Calculated properties

| compound | symmetry | case | theory | remark | result | observed |
|---|---|---|---|---|---|---|
| Ag2Br2Cl | C2/m, No. 12 | - | r2SCAN+rVV10 | - | elastic modulus c46 2.6 GPa | - |
| CdBeS2 | Pna21, No. 33 | Cd(i) center | HSE06 | - | E(1-/2-) - E_VBM 3.36 eV; E_CBM - E(1-/2-) 0.23 eV | - |
| Ir2Se3 (iridium(III) selenide) | R-3c, No. 167 | electron transport | r2SCAN+SOC | The undoped crystal's own electrons and holes change the coefficient by 10 μV/K or more up to 10¹⁸ per cm³ at 600 K and up to 10²⁰ at 900 K, and the second set's often at heavier doping and lower temperature too. Those values, of which some even have their sign reversed, hang on the gap, and on giving electrons and holes the same relaxation time. r2SCAN usually makes a gap too narrow. HSE06 gives these bands a gap of 1.07 eV | thermopower S with 1e+18 carriers/cm³ at 900 K 15 μV/K; thermopower S with 1e+19 carriers/cm³ at 900 K -183 μV/K; thermopower S with 1e+20 carriers/cm³ at 900 K -376 μV/K; thermopower S with 1e+21 carriers/cm³ at 900 K -205 μV/K | - |
| Ca5Ag4 | C2/m, No. 12 | - | r2SCAN | - | bare plasma frequency ω_pl 3.80 eV; RMS Fermi velocity 5.05 ×10⁵ m/s; ρ_0 × λ 19.2 ×10⁻¹⁶ Ω m²; ħω_p,min 3.41 eV; maximum plasma frequency 4.24 eV; ρ_0λ along the best axis 16.4 ×10⁻¹⁶ Ω m² | - |
| Sr3RuO6 | R-3 | - | SevenNet-l3i5 (machine-learned potential) | - | cell volume per atom 16 Å³/atom | - |
| Ca2(O2)F2 | C2/m, No. 12 | (110) facet, outermost layer F, subsurface Ca, from the bulk band edges | r2SCAN | - | surface electron affinity (EA) 2.2 eV | - |
| In5S5Cl | P21/m, No. 11 | - | r2SCAN shifted to the HSE06 gap | - | index of refraction along b at a wavelength of 589 nm 2.81; n(589 nm) nearly ⊥ ab 2.85; index of refraction at 4° to the a-axis for a wavelength of 589 nm 3.06 | - |
| Y2WMnSi2C | Cm | - | r2SCAN | - | modulus of elasticity in shear 73.8 GPa; modulus of elasticity in tension 184 GPa; lateral contraction ratio ν 0.25; crystal density 6.79 g/cm³; modulus of hydrostatic compression 120 GPa; elastic anisotropy index Aᵁ 0.73 | - |
| K3LaTe2O9 | P63/mmc, No. 194 | - | r2SCAN | - | electron DOS mass m_de 0.63 mₑ; effective density of states in the conduction band at room temperature 1.2e+19 per cm³; energy distance from the lowest conduction band to the next 0.38 eV; hole effective mass m_h* 4.2 mₑ; m*_DOS,h 3.6 mₑ; effective density of states in the valence band at room temperature 1.7e+20 per cm³ | - |
| ordered MgSe0.125Te0.875 | Pmm2, No. 25 | uniaxial [010] strain of +3% | PBEsol | - | electron effective mass 0.18 mₑ | - |
| Ti3Mo4C5 | R-3m, No. 166 | - | r2SCAN | - | modulus of elasticity in shear 144 GPa; modulus of elasticity in tension 369 GPa | - |
| scheelite-type SrMoO4 | I41/a | interstitial O | r2SCAN with HSE06 band edges | further charges may be stable | E(1+/0) - E_VBM 1.16 eV; E_CBM - E(1+/0) 4.09 eV; E(0/1-) - E_VBM 3.22 eV; E_CBM - E(0/1-) 2.03 eV; E(1-/2-) - E_VBM 3.45 eV; E_CBM - E(1-/2-) 1.79 eV | - |
| diamond cubic Si | Fd-3m | Al on Si's site next to interstitial C | HSE06 | Al_Si–C_i can rearrange into a lower defect | E(0/1-) - E_VBM 0.80 eV; E_CBM - E(0/1-) 0.34 eV | - |
| Pt7Pd2 | P-62m, No. 189 | - | PBEsol+DMFT | - | theoretical electronic band gap 0.0 eV | - |
| C5H4P2O3Se2 | P-1, No. 2 | - | optB88-vdW | doubtful | electron effective mass 2.77 mₑ | - |
| Na5SnP3 | P21/c, No. 14 | - | r2SCAN | - | cell volume per atom 23 Å³/atom | volume = 23.00 Å³/atom (diffraction) |
| P21/m MoTe2(001) on Pnma SnSe(100) | - | - | r2SCAN+rVV10 | this method failed a lab check: work of separation | work of separation W_sep 0.378 J/m2 | - |
| C17H15BrO | P21, No. 4 | - | r2SCAN+rVV10 | - | EFG V_zz (O) -16.1 ×10²¹ V/m²; EFG asymmetry (O) 0.89; modulus of the oxygen nuclear quadrupole coupling e²Qq/h 9.94 MHz; highest pure quadrupole resonance frequency of oxygen 2.68 MHz; EFG V_zz (Br) 73.6 ×10²¹ V/m²; EFG asymmetry (Br) 0.08 | - |
| NiSi2(110) contact to Si(110) with gallium substituted for silicon at the interface | - | 1.59 × 10¹⁴ atoms per square centimeter | HSE06 | an idealized interface; the same calculation in r2SCAN failed its lab check | ΔΦ_Bn (doped − undoped) -0.01 eV | - |
| Y3PbC | Pm-3m | - | r2SCAN | - | average atomic basin volume of yttrium from Bader analysis 17.3 Å3; average atomic basin volume of lead from Bader analysis 46.7 Å3; average atomic basin volume of carbon from Bader analysis 19.7 Å3 | - |
| LaRh2Ga9 | P6/mmm, No. 191 | - | r2SCAN | - | EFG V_zz (La) -1.81 ×10²¹ V/m²; EFG asymmetry (La) 0.00; modulus of the lanthanum nuclear quadrupole coupling e²Qq/h 9.02 MHz; highest pure quadrupole resonance frequency of lanthanum 1.93 MHz; EFG V_zz (Rh) -1.05 ×10²¹ V/m²; EFG asymmetry (Rh) 0.00 | - |
| thiospinel CuTi2S4 | - | - | r2SCAN | - | unscreened free-carrier plasma energy ħω_p 2.34 eV; absorptance averaged over the solar spectrum in the opaque limit 63 %; T_vis of a 10 nm film 37 %; average interband contribution to Im(ε) in the 800–2500 nm range 8.9 | - |
| BaPb2(CO3)2F2 | R-3m, No. 166 | - | r2SCAN+rVV10 | - | theoretical direct band gap 4.71 eV; theoretical band-gap energy (incl. SOC) 4.29 eV | - |
| Al3Se4 | P-43m, No. 215 | - | PBEsol | - | crystal density 3.94 g/cm³; E_hull (compound itself excluded from the hull) 169 meV per atom; D(E_F) 0.45 per eV per atom | - |
| SrPbMo2O8 | I-4, No. 82 | - | r2SCAN | - | electron effective mass 1.72 mₑ | - |
| C2H6ClCuN7 | P21/c | neutral N vacancy, site 4e at 0.12 0.56 0.59, N-rich | r2SCAN+rVV10 | - | E_f (unrelaxed) -0.90 eV; change in total magnetization 1 μB | - |
| EuTl3 | P63/mmc, No. 194 | - | r2SCAN | - | density of states at the Fermi level 0.68 per eV per atom | - |
| BaFeTe3 | P-1, No. 2 | - | r2SCAN | - | magnetic moment per atom 0.0 μ_B/atom | - |
| CsRbSnTe3 | P-1, No. 2 | - | r2SCAN+rVV10 | - | convex hull distance ΔE_hull 14 meV per atom; cohesive energy (E_coh) 2.95 eV/atom; crystal density 4.45 g/cm³; heat of formation with spin-orbit effects included -0.850 eV/atom | - |
| RuIn3 | P42/mnm, No. 136 | (111) facet, outermost layer 2 In, subsurface Ru and, on the other side, outermost layer In, subsurface 2 In | r2SCAN | - | γ_avg 1.07 J/m2; isotropic part of the mean tensile surface stress 1.4 N/m | - |
| Ba2NiPdIn4 | Amm2 | - | r2SCAN | - | bare plasma frequency ω_pl 3.41 eV; RMS Fermi velocity 4.97 ×10⁵ m/s; ρ_0 × λ 22.2 ×10⁻¹⁶ Ω m²; ħω_p,min 3.24 eV; maximum plasma frequency 3.67 eV; ρ_0λ along the best axis 19.7 ×10⁻¹⁶ Ω m² | - |
| SrHgSn | P63mc, No. 186 | (10-10) facet, outermost layer HgSn, subsurface HgSn | r2SCAN | - | E_vac − E_F 4.6 eV | - |